Computed values

SrSc4Zn5 (space group P4/mmm) by r²SCAN → incompressibility 67 GPa
C26H28Cl2N4O2RuS2 (space group C2) by r2SCAN+rVV10 → mh* (11° from a) 7.0 m₀, hole mass along the b-axis 14 m₀, hole mass 11° off the ab-plane normal 41 m₀
K2CoSi3O8 (space group P1) by r2SCAN+U → conduction-band effective mass 0.49 m₀
In2AlBSb4 (space group P1), neutral B vacancy, 32 atoms/cell by r²SCAN → density of states N(E) averaged over approximately EF ± 0.4 eV 0.154 states/eV per atom
Li2PdO2 (011)/4H silicon carbide (10-10) by r2SCAN+rVV10 with HSE06 band edges → ΔEv (film relative to the substrate) -1.09 eV, ΔEc (film relative to the substrate) -0.99 eV
Co2FeAl (space group P4/mmm), (103) surface by r²SCAN → surface energy 2.62 J m⁻²
InGa3Se4 (space group P3m1) by TASK → theoretical smallest vertical gap minus fundamental gap at the TASK level 0.00 eV
BaCeN2 (space group P63/mmc) by r²SCAN → cell volume per atom 18.4 Å³/atom
LaPd3Si (space group P4mm) by r²SCAN → Pd–Si nearest-neighbor distance 2.35 Å, La–Pd nearest-neighbor distance 3.08 Å
tetragonal hafnium oxide (001) with a magnesium ditelluride (100) overlayer by r2SCAN+rVV10 → work of separation 0.67 J m⁻², minimum atom–atom distance between film and substrate 2.05 Å, interfacial dipole 0.23 eV
SrSn3Te4 (space group P4/mmm) by r2SCAN + SOC (remark: The undoped crystal's own electrons and holes change the coefficient by 10 μV/K or more up to 10¹⁸ per cm³ at 600 K and up to 10¹⁹ at 900 K, and the second set's often at heavier doping and lower temperature too. Those values hang on the gap, and on giving electrons and holes the same relaxation time. r2SCAN usually makes a gap too narrow. HSE06 gives these bands a gap of 0.29 eV) → intrinsic charge-carrier density (ni, 300 K) 4.9e+16 cm⁻³, intrinsic charge-carrier density (ni, 600 K) 1.2e+18 cm⁻³, intrinsic charge-carrier density (ni, 900 K) 7.2e+18 cm⁻³
Zr3CoRu2 (space group P4/mmm) by r²SCAN → wavelength at the reflectance minimum 460 nm, R_min at the reflectivity dip 49 %
SrGaTaO5 (space group C2/c), O vacancy, site 8f at 0.2 0.44 0.91 by r2SCAN with HSE06 band edges (remark: further charges may be stable) → no-phonon line energy for hole trapping by the defect in charge state 0 2.96 eV, lattice relaxation energy for hole capture by the 0 charge state 1.34 eV, mean energy of the phonons coupled to hole capture by a centre of charge 0 54 meV, HR factor S, lower limit (h⁺ capture, charge state 0) 25.1, crossing-point barrier for nonradiative multiphonon hole capture by the center in charge state 0 0.49 eV, peak emission energy Eem for hole capture at charge 0 (if radiative) 1.62 eV
C16H14O4S2 (space group P-1) by r2SCAN+rVV10 → conduction-band effective mass 23.00 m₀
Al5Ge3 (space group P1) by MS-PBEl (remark: doubtful: it includes the strain energy of another functional's geometry) → formation energy per atom 0.13 eV per atom
Y2MgIn (space group Fm-3m) by r²SCAN → C11 72.4 GPa, C12 46.8 GPa, C44 58.2 GPa
Na2CdCl4 (space group Cmmm) by G0W0+BSE → binding energy E_bind of the lowest momentum-direct exciton 1.360 eV, first bright exciton energy EX 6.152 eV, refractive index at λ = 589 nm from the Bethe–Salpeter equation 1.671
Ni2IrGe (space group P4/mmm) by r²SCAN → magnetic polarization J 0.21 T, spin polarisation P(EF) -9 %
InTeS (space group P21/c) by HSE06 + SOC → undoped thermopower S at 300 K with relaxation time inversely proportional to the DOS -725 μV/K, undoped thermopower S at 600 K with relaxation time inversely proportional to the DOS -372 μV/K, undoped thermopower S at 900 K with relaxation time inversely proportional to the DOS -254 μV/K
MgNi2O4 (space group Imma) by r2SCANh → total magnetic moment per atom 0.00 μ_B/atom
zinc-blende mercuric sulfide by r2SCAN+rVV10 → incompressibility 62 GPa; vs observed: HgS (α (cinnabar), P3121): bulk modulus 19.4 GPa (298 K)
In0.05As0.32Se0.63 glass by r2SCAN with HSE06's shift (remark: a learned potential made the glass) → index of refraction at 1550 nm 2.851
Mg4HgS5 (space group R3m) by the RPA on a reaction (on r2SCAN's orbitals) → reaction energy ΔE for decomposition releasing solid S in the random-phase approximation -0.03 eV per S atom
Pt5CdP (space group P4/mmm) by r²SCAN → incompressibility 219 GPa
CuAu-ordered InGaSb2 (space group P-4m2), Pb on Sb's site by the study of a defect (r2SCAN+rVV10, against HSE06's band edges) → formation energy of the defect with the Fermi level at mid-gap, under growth conditions that favour it 0.78 eV
Ca2CuFeO3S (space group P4/nmm) by r²SCAN → density of states N(E) averaged over approximately EF ± 0.4 eV 0.134 states/eV per atom, degree of spin polarisation around EF -55.96 %, maximum spin magnetic moment on a single atom 3.753 Bohr magnetons; vs observed: Ca2CuFeO3S (P-42m): ordered moment 3.78 μB (for Fe, 8 K, neutron powder diffraction)
MgMnPdAu (space group F-43m) by r²SCAN → total magnetic moment per atom 0.00 μ_B/atom
Li4PbTiO6 (space group C2) by r²SCAN → hull distance 49 meV atom⁻¹, cohesion energy 4.75 eV per atom, density ρ 5.29 g/cm3, formation energy with SOC -2.158 eV per atom
CdSnSbP (space group Cc), Li substituting for Cd, at the defect's most favorable μ limit by r2SCAN+rVV10 with HSE06 band edges → defect formation enthalpy with the Fermi energy at midgap 0.72 eV
SnO (space group Pca21), at 4 GPa by rVV10 (remark: without LO-TO splitting) → top zone-centre optical mode 437 cm⁻¹
SrCa5Au6 (space group Cmmm) by r²SCAN → wavelength at the reflectance minimum 510 nm, R_min at the reflectivity dip 30 %
Li2PbGeTe4 (space group Cm) by r2SCAN+rVV10 → formation energy per atom -0.55 eV per atom